Crystal	Space group	System	experimental value	Method	Remark	Result
InGeSe	R-3m, no. 166	antimony-on-selenium substitution	-	HSE	-	E(0/−) - E<sub>VBM</sub> 0.02 eV; E<sub>CBM</sub> - E(0/−) 0.72 eV
A15 Cr<sub>3</sub>Ir	-	-	-	AM05	-	formation enthalpy -0.07 eV per atom
Sr<sub>2</sub>MgRh<sub>2</sub>	Immm, no. 71	-	-	r²SCAN	-	reflectivity (450 nm) 44 %; reflectivity (550 nm) 46 %; reflectivity (633 nm) 49 %; reflectivity (650 nm) 49 %
Cu<sub>6</sub>InO<sub>8</sub>Cl	Fm-3m, no. 225	-	-	HSE	-	calculated bandgap E<sub>g</sub> for a single spin orientation 2.46 eV
rhombohedral perovskite-structured LaAlO<sub>3</sub>(11−20) covered by K(110)	-	-	-	r2SCAN+rVV10	this method failed a lab check: a work of adhesion's change between two substrates	interfacial cleavage energy 0.50 J/m2; adhesion energy W<sub>ad</sub> (capped at twice the metal's surface energy) 0.26 J/m2; Young contact angle θ<sub>Y</sub> 0 deg
BaCoS<sub>2</sub>	P2<sub>1</sub>/m, no. 11	-	-	r²SCAN	-	magnetic moment 0.00 μ_B/atom
CaWSe4	I41/a	-	-	optB88-vdW	-	harmonic mean of the directional hole effective masses 1.033 m0
Ac4IrBr5	Immm	-	-	r2SCAN+rVV10	-	PDOS(E<sub>F</sub>) of actinium 6d orbitals per eV per atom of Ac 0.70; PDOS(E<sub>F</sub>) of actinium 5f orbitals per eV per atom of Ac 0.053; PDOS(E<sub>F</sub>) of iridium 5d orbitals per eV per atom of Ir 0.095; PDOS(E<sub>F</sub>) of bromine 4p orbitals per eV per atom of Br 0.050
Eu<sub>3</sub>FeO<sub>6</sub>	Cmc2<sub>1</sub>, no. 36	-	-	r2SCAN+U	-	DOS effective mass m<sub>d</sub>* of the conduction band 19 m0; conduction-band effective DOS at 300 K 2.2e+21 per cm³; separation between the lowest conduction band and the next one of the same spin 0.00 eV; absolute energy difference between the majority- and minority-spin conduction band edges 3.67 eV; effective hole mass 3.4 m0; hole density-of-states effective mass 2.4 m0
Cu<sub>2</sub>Pt<sub>4</sub>SiB<sub>2</sub>S<sub>10</sub>	P222<sub>1</sub>, no. 17	(1 2 0) slab	-	r²SCAN	-	surface energy γ 0.86 J/m2
Sn2In3AuS8	R3m	-	-	r2SCAN+D3(BJ)	-	DOS near E<sub>F</sub> (about ±0.4 eV) 0.089 states/eV per atom
La<sub>3</sub>RuIn	P6<sub>3</sub>/mmc, no. 194	-	-	r²SCAN	-	formation enthalpy -0.50 eV per atom
Ag7In3	C2/m	-	-	DFT-LDA	doubtful	DOS near E<sub>F</sub> (about ±0.2 eV) 0.265 states/eV per atom
ordered Sc<sub>0.5</sub>Al<sub>0.5</sub>N	Pmc2<sub>1</sub>, no. 26	neutral scandium vacancy, Sc-rich	-	r²SCAN	-	unrelaxed defect formation energy 10.60 eV; total moment difference (final − initial) 3 Bohr magnetons
Ca<sub>2</sub>PH	P-3m1, no. 164	-	-	HSE	without LO-TO splitting	maximum zone-center phonon frequency (no LO-TO splitting) 552 cm⁻¹
Ca<sub>2</sub>RhNiZn	Imm2, no. 44	at 6 GPa	-	r²SCAN	-	a-axis lattice constant 4.043 Å; cell length b 8.406 Å; cell length c 5.330 Å; density 5.631 g/cc; mean nearest-neighbor separation 2.607 Å; shortest Ca nearest-neighbour distance 2.847 Å
RbLuMnSe<sub>3</sub>	Cmcm, no. 63	-	-	r2SCAN+rVV10	-	magnetic moment 0.00 μ_B/atom
ScMgRhSn	F-43m, no. 216	-	-	r²SCAN	-	mean atoms-in-molecules (AIM) basin volume for Sc 11.8 Å³; mean atoms-in-molecules (AIM) basin volume for Mg 5.9 Å³; mean atoms-in-molecules (AIM) basin volume for Rh 26.2 Å³; mean atoms-in-molecules (AIM) basin volume for Sn 27.1 Å³
NaAgF<sub>3</sub>	P2<sub>1</sub>/c, no. 14	-	-	r²SCAN	-	formation energy relative to the convex hull 3 meV atom⁻¹; cohesive energy E<sub>c</sub> 3.30 eV per atom; density 4.46 g/cc
Rh<sub>5</sub>IrZn<sub>6</sub>	Cmmm, no. 65	-	-	r²SCAN	-	spectral width of the indefinite-permittivity range 0.00 eV; absorptive part ε<sub>2</sub> of the interband dielectric function averaged from 800 to 2500 nm 13
TiNi<sub>2</sub>Ga	P4/mmm, no. 123	-	TiNi2Ga (Fm-3m): formation enthalpy -170 kJ/mol, or -0.441 eV per atom (by high-temperature direct reaction calorimetry)	GGA-PBEsol	-	formation enthalpy -0.45 eV per atom
Hg5S4Se	I-4	-	-	GGA-PBEsol	-	G<sub>VRH</sub> 15.43 GPa; Young's modulus E in the Hill approximation 42.54 GPa; elastic stiffness constant C<sub>11</sub> 74.78 GPa; elastic stiffness constant C<sub>12</sub> 47.23 GPa; elastic stiffness constant C<sub>13</sub> 52.94 GPa; elastic stiffness constant C<sub>33</sub> 69.21 GPa
Nb<sub>2</sub>OsB<sub>2</sub>	P4/mnc, no. 128	-	-	r²SCAN	-	volume 11.9 Å³ per atom
K<sub>3</sub>SiTe<sub>3</sub>	C2/m, no. 12	(1 1 0) slab	-	r²SCAN	-	surface energy γ 0.24 J/m2